A Eu-for-La substitution in rubidium lanthanum tungstate (RbLaW2O8) (space group C2/m, monoclinic) was studied in r2SCAN with HSE06 band edges, where its charge-state transition level (1-/0) referenced to the VBM equals 3.18 eV and its charge-state transition level (1-/0) under the CBM equals 2.02 eV.
FeMoB2 (space group Amm2, orthorhombic) was studied in r2SCAN meta-GGA, where its absorption cross section per particle volume (C_abs/V) for a small sphere immersed in water, 400 to 700 nm equals 14 μm²/μm³ and its absorption cross section per particle volume (C_abs/V) for a small sphere immersed in water, 700 to 1350 nm equals 4.0 μm²/μm³.
Within BLYP, a Ba-for-Cs substitution (site 1 of 2) in RhCs3F6 (space group R-3, rhombohedral) (1-in-9 replacement) is found to have a ΔE_sub of -1.71 eV.
VO2 (space group Pnma) was studied in r2SCAN+U, where its hull distance equals 29 meV atom⁻¹ and its density ρ equals 3.02 g cm⁻³. In the lab, VO2 (P21/c) shows a density of 4.68 g/cm³.
Al4Y2Sr6O15 (space group C2, monoclinic) was studied in r2SCAN, Reuss's bound at 300 K, where its r2SCAN Reuss-averaged bulk modulus at 300 K equals 98.8 GPa.
AlZn2Pt5 (space group Pbam, orthorhombic) was studied in r2SCAN meta-GGA, where its interband part of Im ε(ω) at a photon energy of 3 eV equals 11 and its interband part of Im ε(ω) at a photon energy of 5 eV equals 6.5.
Within r2SCAN with HSE06 band edges, a Li-for-Sr substitution in MgSrB2O5 (space group P21/c, monoclinic) (remark: further charges may be stable) is found to have a charge-state transition level (1-/0) referenced to the VBM of 1.95 eV and a charge-state transition level (1-/0) under the CBM of 4.68 eV.
Within r2SCAN + spin-orbit coupling, Pb7Cl2F12 (space group P-6) is found to have a SOC-induced valence-band spin splitting of 0.00 meV and a conduction-electron spin splitting of 250 meV.
Within r2SCAN+rVV10, YLaCs2Se4 (space group P2/m, monoclinic) is found to have an energy separation between the two highest valence bands of 0.00 eV.
Within r2SCAN+rVV10, LaRb3Br6 (space group P21/c, monoclinic) is found to have an effective hole mass along a direction tilted 4° from the normal to the a–b plane of 5.4 mₑ, a hole eff. mass (b direction) of 22 mₑ and an effective mass of holes at 4° to the a-axis of 24 mₑ.
Cd2Ba2As2O (space group I4/mmm, tetragonal) was studied in r2SCAN meta-GGA, where its near-Fermi-level density of states (DOS, window half-width ≈ 0.2 eV) equals 0.083 states/eV per atom, its polycrystalline shear modulus in the Voigt-Reuss-Hill approximation equals 24.28 GPa, its E_VRH equals 62.23 GPa, its second-order elastic constant C11 equals 93.53 GPa, its second-order elastic constant C12 equals 50.58 GPa and its second-order elastic constant C13 equals 18.54 GPa.
germanium monosulfide (GeS) (space group P21/m, monoclinic) was studied in r2SCAN+rVV10, where its V/N equals 20.9 Å3/atom. When GeS (Pnma) is measured, the volume is 20.48 Å³/atom (diffraction).
A Mg self-interstitial in HgMg2S3 (space group Fdd2, orthorhombic) (Δμ at the growth limit of lowest defect ΔHf) was studied in r2SCAN with HSE06 band edges, where its formation energy in the +2 charge state with the Fermi level at the valence band maximum equals -1.40 eV and its formation energy in the 0 charge state with the Fermi level at the valence band maximum equals 3.13 eV.
Within r2SCAN meta-GGA, a neutral Ga vacancy defect in ordered FeGa0.25Al0.75 (space group Pmmm, orthorhombic) (Ga-rich regime) is found to have an E_f (unrelaxed) of 2.09 eV.
Within DFT (PBEsol), Ga2MnTi (space group P4/mmm, tetragonal) is found to have a cell length a of 2.742 Å, a c-axis lattice parameter of 7.402 Å, a density ρ of 7.229 g cm⁻³, a nearest-neighbor distance averaged over all atoms of 2.630 Å and an average distance from Ga to its 12 nearest neighbors of 2.702 Å.
ordered Sn0.5Ge0.4Si0.1 (space group Imm2, orthorhombic) (under an applied pressure of 2 GPa) was studied in SG4, where its V/N equals 27.0 Å3/atom.
Within Stillinger-Weber (force field), Hg3STe2 (space group P63mc) is found to have a wavenumber of the lowest-lying optical phonon at the Brillouin zone centre (negative if imaginary) of 19.36 cm⁻¹.
Within rVV10, ordered Zr0.75Ti0.25S2 (space group R-3m, rhombohedral) is found to have a wavenumber of the lowest-lying optical phonon at the Brillouin zone centre (negative if imaginary) of 13.85 cm⁻¹.
Within r2SCAN meta-GGA, TlCr5Se8 (space group C2/m) is found to have a hole effective mass mh* at 17° to the [10−1] axis of 0.74 mₑ, a hole eff. mass (b direction) of 2.0 mₑ and a hole effective mass mh* at 23° to the [101] axis of 5.9 mₑ.
Within r2SCAN meta-GGA, GaInZn2O5 (space group P63/mmc, hexagonal) (calculated at 600 K) is found to have a cubic-to-harmonic force ratio in percent at classical thermal displacements of 24, a 4ph percentage of the scattering rate of heat-carrying modes of 12 and a percentage contribution of tunneling to thermal conductivity of 4.
Re3Tl2Cl18 (space group P1, triclinic) was studied in r2SCAN+rVV10, where its maximum on-site magnetic moment equals 1.52 Bohr magnetons, its saturation magnetization equals 0.00 T and its FM stabilisation energy against the most favourable competing order equals -63 meV per magnetic atom.
Heusler Ni2ZrIn (space group Fm-3m) was studied in r2SCAN meta-GGA, where its density ρ equals 8.72 g cm⁻³, its ΔE vs. competing phases equals 4 meV atom⁻¹, its E_coh equals 4.77 eV per atom and its density of states at the Fermi level equals 0.80 per eV per atom.
Within PBEsol+DMFT, CaRuCuSi2 (space group I-4m2) (-1% biaxial strain in the (001) plane) is found to have a largest lasting magnetic moment of any d shell in the paramagnetic regime of 0.098 Bohr magnetons, a maximum equal-time d-shell moment of 1.401 Bohr magnetons and a mass enhancement factor of 1.077.
Au2HfCa (space group P4/mmm, tetragonal) was studied in r2SCAN meta-GGA, where its shear modulus G equals 34.0 GPa, its E equals 90.7 GPa, its ν equals 0.34, its density ρ equals 11.8 g cm⁻³, its K equals 92.0 GPa and its universal anisotropy index A^U equals 0.65.
Ga2Te2S (space group Cc, monoclinic) was studied in r2SCAN+rVV10, where its electric field gradient Vzz at S equals -14.1 ×10²¹ V/m², its quadrupole asymmetry parameter for sulfur equals 0.59, its magnitude of the S quadrupole coupling constant equals 23.7 MHz and its S NQR frequency ν_NQR (highest line) equals 12.5 MHz.
Within r2SCAN meta-GGA, Lu2BaS4 (space group Pnma, orthorhombic) is found to have a computed electronic band gap of 2.03 eV.
K3RbFr2H6 (space group Cm, monoclinic) was studied in r2SCAN+rVV10, where its directional harmonic mean hole mass ⟨1/mh*⟩⁻¹ equals 0.795 mₑ and its alloy formation enthalpy from the P-3m1 parent compounds FrK2H3 and FrRb2H3 equals 1.656 meV atom⁻¹.
Hf2GaC (space group R3m) was studied in AM05, where its average vF equals 5.850 10⁵ m/s.
Sb2O2Se (space group I4/mmm, tetragonal) was studied in DFT (PBEsol), where its wavenumber of the lowest-lying optical phonon at the Brillouin zone centre (negative if imaginary) equals -50.43 cm⁻¹.
Within HSE06 hybrid DFT, Ga2SrN2 (space group R-3m, rhombohedral) is found to have a computed minimum direct band gap of 1.77 eV and a bandgap calculated with spin–orbit coupling (SOC) of 1.77 eV.
Within r2SCAN+rVV10, a self-trapped hole in anti-CdCl2-type cesium oxide is found to have a polaron binding energy of 0.23 eV, a trap level above the valence band edge of 0.63 eV, an energy cost of the lattice distortion of 0.40 eV and a hopping barrier of 0.04 eV.
Within HISS, Al3In3P5As (space group Cm, monoclinic) is found to have a computed electronic band gap of 2.63 eV.